Reported measurements

## Co2NbAl (Fm-3m, Z = 4, 298 K)
Lab-measured results
cell volume V: 209 Å³

## LaFeO3 (orthorhombic perovskite, Pnma, Z = 4, Pnma setting, powder XRD)
Lab-measured results
cell volume V: 242 Å³

## MgZn2 (β'2, hexagonal, P63/mmc, Z = 4, disc precipitate in Mg-Zn alloy)
Lab-measured results
cell volume V: 199 Å³

## CeRh2Ga2 (P4/nmm, Z = 2, polycrystal, 295 K, powder XRD)
Lab-measured results
cell volume V: 182 Å³

## LaZnB5O10 (P21/c, Z = 4, 295 K, diffraction)
Lab-measured results
cell volume V: 641 Å³

## GdNi5 (D2d, P6/mmm, 6 atoms per cell)
Lab-measured results
cell volume V: 83 Å³

## FeTa3S6 (ordered 2s-NbS2 superstructure, P6322, 20 atoms per cell, X-ray powder diffraction)
Lab-measured results
cell volume V: 350 Å³

## Ba17Yb16Zn8Pt4O57 (I4/m, Z = 2, diffraction)
Lab-measured results
cell volume V: 2930 Å³

## Li2C2O3N10H8 (P-1, 50 atoms per cell, 100 K, diffraction)
Lab-measured results
cell volume V: 468 Å³

## SrPt5 (P6/mmm, 6 atoms per cell, quoted from Pearson's handbooks)
Lab-measured results
cell volume V: 110 Å³

## C6H13S (P-1, 40 atoms per cell, 296 K, diffraction)
Lab-measured results
cell volume V: 354 Å³

## TlAgSe (Pnma, 12 atoms per cell, diffraction)
Lab-measured results
cell volume V: 301 Å³

## C10H7N5O2 (Cc, Z = 4, 293 K, diffraction)
Lab-measured results
cell volume V: 1040 Å³

## NaPb3 (L1_2, Pm-3m, Z = 1)
Lab-measured results
cell volume V: 116 Å³

## Na4Sn3F10 (C2/c, 68 atoms per cell, diffraction)
Lab-measured results
cell volume V: 1240 Å³

## K3NbO8 (K3CrO8 type, I-42m, Z = 2)
Lab-measured results
cell volume V: 363 Å³